[r2SCAN] Li2GeO3 in Imm2, #44: volume = 10.4 Å³ per atom [lab value: Li2GeO3 (Cmc21): volume = 10.66 Å³/atom (diffraction)]